In experiments on SnO2 (P42/mnm), the linear thermal expansion coefficient is 3.76 10⁻⁶/K (295 to 923 K), the Grüneisen parameter is 0.88, the heat capacity is 52.59 J/(mol K) (cassiterite, 298 K) and the standard entropy is 49.04 J/(mol K) (298.15 K). Within PBEsol, rutile SnO₂ (P4₂/mnm, #136) is found to have a mean linear thermal expansion coefficient at 300 K of 3.731 10⁻⁶/K, a mean Grüneisen parameter at 300 K of 0.816, a heat capacity at constant pressure at 300 K of 56.61 J/(mol K) and an entropy at 298.15 K of 55.20 J/(mol K). In the lab, BaS (Fm-3m) shows a linear thermal expansion coefficient of 12 10⁻⁶/K (cubic, 298 to 1273 K), a heat capacity of 49.4 J/(mol K) (298.15 K) and a standard entropy of 78.24 J/(mol K) (298 K). Within PBEsol, B1 BaS is found to have a mean linear thermal expansion coefficient at 300 K of 12.92 10⁻⁶/K, a mean Grüneisen parameter at 300 K of 1.439, a heat capacity at constant pressure at 300 K of 48.88 J/(mol K) and an entropy at 298.15 K of 79.00 J/(mol K). YHg (Pm3̄m, #221) was studied in PBEsol, where its mean linear thermal expansion coefficient at 300 K equals 13.11 10⁻⁶/K, its mean Grüneisen parameter at 300 K equals 1.725, its heat capacity at constant pressure at 300 K equals 51.46 J/(mol K) and its entropy at 298.15 K equals 101.20 J/(mol K). Within PBEsol, Be₂TeS (P4̄m2, #115) is found to have a mean linear thermal expansion coefficient at 300 K of 7.361 10⁻⁶/K, a mean Grüneisen parameter at 300 K of 0.900, a heat capacity at constant pressure at 300 K of 79.20 J/(mol K) and an entropy at 298.15 K of 84.68 J/(mol K). Experimentally, MgS (Fm-3m) has a linear thermal expansion coefficient of 14.6 10⁻⁶/K (cubic), a heat capacity of 45.6 J/(mol K) (298 K) and a standard entropy of 50.33 J/(mol K) (298.15 K). Within PET-OMAD-S (machine-learned potential), rock-salt MgS (Fm-3m) is found to have a mean linear thermal expansion coefficient at 300 K of 19.71 10⁻⁶/K, a mean Grüneisen parameter at 300 K of 1.971, a heat capacity at constant pressure at 300 K of 46.70 J/(mol K) and an entropy at 298.15 K of 50.84 J/(mol K). In experiments on Si (Fd-3m), the linear thermal expansion coefficient is 2.6 10⁻⁶/K (diamond structure, 298 K), the Grüneisen parameter is 0.44 (298 K, heat capacity taken from Debye model, expansion and bulk modulus), the heat capacity is 4.8 cal/(mol K) (298 K) and the standard entropy is 18.81 J/(mol K) (298.15 K, evaluated compilation). diamond cubic Si (Fd3̄m, #227) was studied in PBE, where its mean linear thermal expansion coefficient at 300 K equals 2.927 10⁻⁶/K, its mean Grüneisen parameter at 300 K equals 0.480, its heat capacity at constant pressure at 300 K equals 20.08 J/(mol K) and its entropy at 298.15 K equals 19.52 J/(mol K). In the lab, LiCl (Fm-3m) at ambient pressure shows a linear thermal expansion coefficient of 44 10⁻⁶/K, a Grüneisen parameter of 1.82, a heat capacity of 48.1 J/(mol K) (300 K) and a standard entropy of 59.33 J/(mol K) (298.15 K). rock-salt LiCl (Fm3̄m, #225) (at 7.5 gigapascals) was studied in PET-OMAD-S (machine-learned potential), where its mean linear thermal expansion coefficient at 300 K equals 14.96 10⁻⁶/K, its mean Grüneisen parameter at 300 K equals 1.154, its heat capacity at constant pressure at 300 K equals 44.42 J/(mol K) and its entropy at 298.15 K equals 47.88 J/(mol K). Within PET-OMAD-S (machine-learned potential), CsCl-type CaTl (Pm-3m) is found to have a mean linear thermal expansion coefficient at 300 K of 21.20 10⁻⁶/K, a mean Grüneisen parameter at 300 K of 1.525, a heat capacity at constant pressure at 300 K of 50.14 J/(mol K) and an entropy at 298.15 K of 96.10 J/(mol K). When NaNO3 (R-3c) is measured, the heat capacity is 97.75 J/(mol K) (293 K) and the standard entropy is 117 J/(mol K) (trigonal, 298 K). Within PBEsol, soda niter (NaNO₃) is found to have a mean linear thermal expansion coefficient at 300 K of 38.30 10⁻⁶/K, a mean Grüneisen parameter at 300 K of 1.391, a heat capacity at constant pressure at 300 K of 87.10 J/(mol K) and an entropy at 298.15 K of 112.70 J/(mol K). CaCd₂P₂ (C2/m, #12) was studied in PBEsol, where its mean linear thermal expansion coefficient at 300 K equals 13.93 10⁻⁶/K, its mean Grüneisen parameter at 300 K equals 1.471, its heat capacity at constant pressure at 300 K equals 119.00 J/(mol K) and its entropy at 298.15 K equals 173.45 J/(mol K). Experiment gives SiC (F-43m) a linear thermal expansion coefficient of 4.7 10⁻⁶/K (β, whisker), a heat capacity of 26.8 J/(mol K) (β (3C), single crystal) and a standard entropy of 16.6 J/(mol K) (β, cubic). Experiment gives SiC (phase not stated) a Grüneisen parameter of 0.76 (300 K). 3C-SiC (F-43m) was studied in PBEsol, where its mean linear thermal expansion coefficient at 300 K equals 2.320 10⁻⁶/K, its mean Grüneisen parameter at 300 K equals 0.705, its heat capacity at constant pressure at 300 K equals 27.30 J/(mol K) and its entropy at 298.15 K equals 17.152 J/(mol K). NaCl-type SrTe was studied in PET-OMAD-S (machine-learned potential), where its mean linear thermal expansion coefficient at 300 K equals 14.04 10⁻⁶/K, its mean Grüneisen parameter at 300 K equals 1.233, its heat capacity at constant pressure at 300 K equals 49.70 J/(mol K) and its entropy at 298.15 K equals 92.12 J/(mol K). rock-salt RbH was studied in PBEsol (remark: doubtful), where its mean linear thermal expansion coefficient at 300 K equals 37.39 10⁻⁶/K, its mean Grüneisen parameter at 300 K equals 1.126, its heat capacity at constant pressure at 300 K equals 40.60 J/(mol K) and its entropy at 298.15 K equals 62.96 J/(mol K). Experimentally, VB2 (P6/mmm) has a linear thermal expansion coefficient of 7.6 10⁻⁶/K, a heat capacity of 46.98 J/(mol K) (AlB2 type) and a standard entropy of 7.2 cal/(mol K) (298 K). AlB2-type VB₂ was studied in PET-OMAD-S (machine-learned potential), where its mean linear thermal expansion coefficient at 300 K equals 5.245 10⁻⁶/K, its mean Grüneisen parameter at 300 K equals 1.347, its heat capacity at constant pressure at 300 K equals 45.51 J/(mol K) and its entropy at 298.15 K equals 32.01 J/(mol K). Within PET-OMAD-S (machine-learned potential), CoNi₃Si₈ (Pm3̄m, #221) is found to have a mean linear thermal expansion coefficient at 300 K of 9.971 10⁻⁶/K, a mean Grüneisen parameter at 300 K of 1.804, a heat capacity at constant pressure at 300 K of 256.6 J/(mol K) and an entropy at 298.15 K of 238.9 J/(mol K). Within PET-OMAD-S (machine-learned potential), BaPb₃F₈ (Pm3̄m, #221) is found to have a mean linear thermal expansion coefficient at 300 K of 29.13 10⁻⁶/K, a mean Grüneisen parameter at 300 K of 2.879, a heat capacity at constant pressure at 300 K of 305.0 J/(mol K) and an entropy at 298.15 K of 450.4 J/(mol K). Measurements on Ta (Im-3m) find a linear thermal expansion coefficient of 6.5 10⁻⁶/K (body-centered cubic), a Grüneisen parameter of 1.75 (293 K, from expansion), a heat capacity of 25 J/(mol K) (273 to 373 K) and a standard entropy of 42 J/(mol K) (298 K). bcc Ta was studied in PET-OMAD-S (machine-learned potential), where its mean linear thermal expansion coefficient at 300 K equals 7.743 10⁻⁶/K, its mean Grüneisen parameter at 300 K equals 1.801, its heat capacity at constant pressure at 300 K equals 24.64 J/(mol K) and its entropy at 298.15 K equals 43.13 J/(mol K). Experiment gives Al (Fm-3m) a linear thermal expansion coefficient of 23.6 10⁻⁶/K (wire), a Grüneisen parameter of 2.17 (298 K, from thermal expansion data), a heat capacity of 24.8 J/(mol K) (fcc) and a standard entropy of 28.33 J/(mol K) (298.15 K). fcc Al was studied in PET-OMAD-S (machine-learned potential), where its mean linear thermal expansion coefficient at 300 K equals 17.49 10⁻⁶/K, its mean Grüneisen parameter at 300 K equals 1.832, its heat capacity at constant pressure at 300 K equals 23.42 J/(mol K) and its entropy at 298.15 K equals 26.56 J/(mol K). When Nb (Im-3m) is measured, the linear thermal expansion coefficient is 7.1 10⁻⁶/K (bcc, 291 to 373 K), the Grüneisen parameter is 1.59 (298 K, ultrasonic bulk modulus with handbook expansion and heat capacity), the heat capacity is 24.9 J/(mol K) (bcc, 293 K) and the standard entropy is 36.4 J/(mol K) (298.15 K, evaluated compilation). Within LDA, Nb (Im-3m) is found to have a mean linear thermal expansion coefficient at 300 K of 6.929 10⁻⁶/K, a mean Grüneisen parameter at 300 K of 1.645, a heat capacity at constant pressure at 300 K of 25.01 J/(mol K) and an entropy at 298.15 K of 35.27 J/(mol K). When Ti3Al (D0_19, P63/mmc) at ambient pressure is measured, the linear thermal expansion coefficient is 12 10⁻⁶/K. When Ti3Al (P63/mmc) at ambient pressure is measured, the linear thermal expansion coefficient is 12 10⁻⁶/K (296 to 1273 K). Within PBEsol, D019 Ti₃Al (at 3 gigapascals) (remark: doubtful: the result may have an error that comes from the set-up or the analysis) is found to have a mean linear thermal expansion coefficient at 300 K of 7.077 10⁻⁶/K, a thermal expansion coefficient across the c axis at 300 K of 7.060 10⁻⁶/K, a thermal expansion coefficient along the c axis at 300 K of 7.112 10⁻⁶/K, a mean Grüneisen parameter at 300 K of 1.200, a heat capacity at constant pressure at 300 K of 89.80 J/(mol K) and an entropy at 298.15 K of 96.88 J/(mol K). When Mg2Pb (Fm-3m) is measured, the linear thermal expansion coefficient is 21.5 10⁻⁶/K (298 K), the heat capacity is 72.43 J/(mol K) (300 K) and the standard entropy is 119.3 J/(mol K) (298 K). Within PET-OMAD-S (machine-learned potential), Mg₂Pb (Fm3̄m, #225) is found to have a mean linear thermal expansion coefficient at 300 K of 25.83 10⁻⁶/K, a mean Grüneisen parameter at 300 K of 2.042, a heat capacity at constant pressure at 300 K of 74.85 J/(mol K) and an entropy at 298.15 K of 114.75 J/(mol K). Experimentally, KH (Fm-3m) has a linear thermal expansion coefficient of 31.9 10⁻⁶/K (295 to 543 K, in situ synchrotron powder XRD) and a heat capacity of 38 J/(mol K) (298 K). KH (Fm3̄m, #225) was studied in PBEsol (remark: doubtful), where its mean linear thermal expansion coefficient at 300 K equals 34.30 10⁻⁶/K, its mean Grüneisen parameter at 300 K equals 1.099, its heat capacity at constant pressure at 300 K equals 38.76 J/(mol K) and its entropy at 298.15 K equals 49.76 J/(mol K). CuRh₃ (Pm3̄m, #221) was studied in PET-OMAD-S (machine-learned potential), where its mean linear thermal expansion coefficient at 300 K equals 9.620 10⁻⁶/K, its mean Grüneisen parameter at 300 K equals 2.381, its heat capacity at constant pressure at 300 K equals 96.32 J/(mol K) and its entropy at 298.15 K equals 129.52 J/(mol K). L12 Pt3Zn (Pm-3m) was studied in PBEsol, where its mean linear thermal expansion coefficient at 300 K equals 9.739 10⁻⁶/K, its mean Grüneisen parameter at 300 K equals 2.570, its heat capacity at constant pressure at 300 K equals 100.80 J/(mol K) and its entropy at 298.15 K equals 158.36 J/(mol K).